Computed values

[r2SCAN] B19 AuCd [Pmma]: energy above hull = 0.0 meV/atom, cohesive energy = 2.46 eV/atom, states at Fermi level = 0.25 per eV per atom, unenhanced Sommerfeld coefficient = 1.20 mJ/(mol K²), density = 13.65 g/cm³, formation energy with spin-orbit coupling = -0.207 eV/atom; vs measured: AuCd (phase not stated): formation enthalpy -9.28 kcal/mol (298.15 K); AuCd (trigonal, P31m): density 14.02 g/cm³ (298 K, X-ray density, X-ray diffraction)
[PBEsol+DMFT] B2 InRh: electronic heat capacity coefficient γ = 4.452 mJ/(mol K²)
[r2SCAN] Co8Hf2TaZr [R3m]: energy above hull = 63 meV/atom, cohesive energy = 5.54 eV/atom, states at Fermi level = 0.64 per eV per atom, unenhanced Sommerfeld coefficient = 18.0 mJ/(mol K²), density = 11.29 g/cm³, formation energy with spin-orbit coupling = -0.199 eV/atom
[PBEsol+DMFT] AgCoRh6 [P4/mmm] (remark: not the ground state): electronic heat capacity coefficient γ = 63.952 mJ/(mol K²)
[r2SCAN] Ga2MnNi5 [I4/mmm]: energy above hull = 72 meV/atom, cohesive energy = 4.28 eV/atom, states at Fermi level = 0.63 per eV per atom, unenhanced Sommerfeld coefficient = 11.92 mJ/(mol K²), density = 8.74 g/cm³
[r2SCAN] AgCo2La6 [Immm]: energy above hull = 27 meV/atom, cohesive energy = 4.07 eV/atom, states at Fermi level = 0.79 per eV per atom, unenhanced Sommerfeld coefficient = 16.74 mJ/(mol K²), density = 6.87 g/cm³
[r2SCAN] double perovskite HoO6RuSr2: isochoric heat capacity (50 K) = 41 J/(mol K), isochoric heat capacity (100 K) = 100 J/(mol K), isochoric heat capacity (200 K) = 170 J/(mol K), isochoric heat capacity (298 K) = 203 J/(mol K), isochoric heat capacity (600 K) = 235 J/(mol K), isochoric heat capacity (1000 K) = 244 J/(mol K)
[r²SCAN+rVV10] AsPdTe4 [P2/m]: energy above hull = 80 meV/atom, cohesive energy = 3.02 eV/atom, states at Fermi level = 0.53 per eV per atom, unenhanced Sommerfeld coefficient = 7.44 mJ/(mol K²), density = 7.12 g/cm³, formation energy with spin-orbit coupling = -0.104 eV/atom
[PBEsol] Te [P3121]: lowest optical phonon at the zone centre (negative if imaginary) = 80.20 cm⁻¹, mean linear thermal expansion coefficient at 300 K = 13.91 10⁻⁶/K, thermal expansion coefficient across the c axis at 300 K = 18.68 10⁻⁶/K, mean Grüneisen parameter at 300 K = 1.091, heat capacity at constant pressure at 300 K = 24.86 J/(mol K), entropy at 298.15 K = 48.80 J/(mol K); vs measured: linear thermal expansion coefficient 16.8 10⁻⁶/K (hexagonal, 293 K), linear thermal expansion coefficient 27.2 10⁻⁶/K (A8, in the basal plane), Grüneisen parameter 1.44 (from thermal expansion, bulk modulus and heat capacity), heat capacity 25.73 J/(mol K) (298.15 K, handbook value), standard entropy 49.221 J/(mol K) (298 K)
[a learned potential, harmonic, on a structure that the potential relaxed and DFT didn't] tetragonal germanium dioxide (GeO2): ratio of the lowest phonon gap's upper edge to its lower (1 if there is no gap) by a learned potential = 1.03, zero-point energy by a learned potential = 87.9 meV per atom, vibrational entropy at 298 K by a learned potential = 38.4 J/(mol K); vs measured: standard entropy 39.71 J/(mol K) (crII, 298.15 K)
[PBEsol+DMFT] CoB (cobalt monoboride) [I41/amd]: electronic heat capacity coefficient γ = 4.208 mJ/(mol K²); vs measured: CoB (Pnma): Sommerfeld coefficient 0.66 mJ/(mol K²)
[PBEsol+DMFT] Co12Ni3Pd [P-6m2]: electronic heat capacity coefficient γ = 253.9 mJ/(mol K²)